First-principles data

rhombohedral Ce₃Tl₃GeSe₈ in R-3m, No. 166 | r2SCAN+rVV10 | volume per atom 30.9 A^3/atom
orthorhombic Ni₃CuO₄ in Cmmm, No. 65 | r2SCAN+U | volume per atom 9.3 A^3/atom
orthorhombic Mn₂SrP₂ in Pnma, No. 62 | r2SCAN+rVV10 | volume per atom 20.1 A^3/atom
Pt2MnAl in P4/mmm | r²SCAN | volume per atom 14.5 A^3/atom
tetragonal Ti₂W₂GeSi₇ in P4mm, No. 99 | PBEsol | volume per atom 13.8 A^3/atom
orthorhombic NbV₂CN₂ in Imm2, No. 44 | HSE06 | volume per atom 10.1 A^3/atom
Ni4CuSi in C2/m | r²SCAN | volume per atom 10.7 A^3/atom
monoclinic Zn₄CuFe in C2/m, No. 12 | r²SCAN | volume per atom 13.0 A^3/atom
Li2TlCl3 in Immm | r²SCAN | volume per atom 22.5 A^3/atom
hexagonal HgPd in P6₃/mmc, No. 194 | r²SCAN | volume per atom 18.2 A^3/atom [measured: HgPd (P4/mmm): volume 16.91 Å³/atom (diffraction)]
cubic BiIrTi₆ in Pm-3, No. 200, biaxial ε∥ = +1.5%, (001) plane | HISS | volume per atom 17.0 A^3/atom
tetragonal In₅Zr₄Zn in P4/mmm, No. 123 | PBEsol | volume per atom 20.9 A^3/atom